Computed values

| formula | symmetry | case | theory | theoretical electronic band gap [eV] | observed |
|---|---|---|---|---|---|
| Cs2CaCuBr5 | Cmc21, no. 36 | - | HSE | 3.82 | - |
| Pb3CdSe4 | Amm2 | - | M08-SO | 2.63 | - |
| Sc2ZrNiCu2Al3 | Amm2, no. 38 | - | r²SCAN | 0.00 | - |
| C7H11N3O2S | P-1, no. 2 | - | r2SCAN+rVV10 | 2.34 | - |
| BaLaAlSe4 | P21/m, no. 11 | - | HSE | 2.04 | - |
| Y2Cr2C3 | C2/m, no. 12 | +1% equibiaxial strain in (001) | GGA-PBEsol | 0.00 | - |
| MgCd2S3 | Imm2, no. 44 | - | HSE | 2.78 | - |
| Tl2In10Sn3Te19 | C2 | - | HSE | 1.39 | - |
| Sr2Pd4ZnSb3 | P-4m2 | - | r²SCAN | 0.00 | - |
| HgO | I4/mmm | - | HSE | 0.00 | HgO (Pnma): band gap 1.9 eV (powder) |
| Na2HAsO4 | P21, no. 4 | - | r²SCAN | 4.47 | - |
| NaFe3Al6Si6O21(BO3)3F | R3m | - | HSE | 3.87 | - |
| C10H11NO4 | P-1, no. 2 | - | HSE | 3.69 | - |
| Sr11Ir4O24 | I41/a, no. 88 | - | HSE | 0.60 | - |
| Ag2NaLiZn2Se4 | C222, no. 21 | - | evGW0@PBEsol | 2.12 | - |
| Cd4Be3Si3O12Se | P-43n, no. 218 | - | r²SCAN | 3.49 | - |
| Ba2H3F | Pmc21, no. 26 | - | HSE | 4.68 | - |
| hexagonal perovskite Ba3MgSb2O9 | - | - | BLYP | 2.48 | - |
| ZnNi4O5 | C2/m, no. 12 | - | GW (G0W0 from r2SCAN) | 3.34 | - |
| Sn2O3 | R-3 | - | GW (G0W0 from r2SCAN) | 4.01 | - |
| K3ScIn2O6 | C2/m, no. 12 | - | r²SCAN | 3.34 | - |
| LaGa6Pd | P4/mmm, no. 123 | - | HSE | 0.00 | - |
| BaY2NiO5 | Immm, no. 71 | - | r2SCANh | 3.23 | band gap 2.3 eV (photoemission and inverse photoemission) |
| K2HI2O6Cl | Pca21 | - | HSE | 4.29 | - |